Simulation summary

CaCu2Al2 (#129)
functional: r²SCAN
average volume per atom: 17.8 Å^3/atom

CsZnF3 (#194)
functional: r²SCAN
average volume per atom: 17.9 Å^3/atom

ScAl3O6 (#2)
functional: r²SCAN
average volume per atom: 9.4 Å^3/atom

tetragonal zircon BiVO4
functional: HSE
average volume per atom: 14.3 Å^3/atom
experiment: volume 14.63 Å³/atom (diffraction)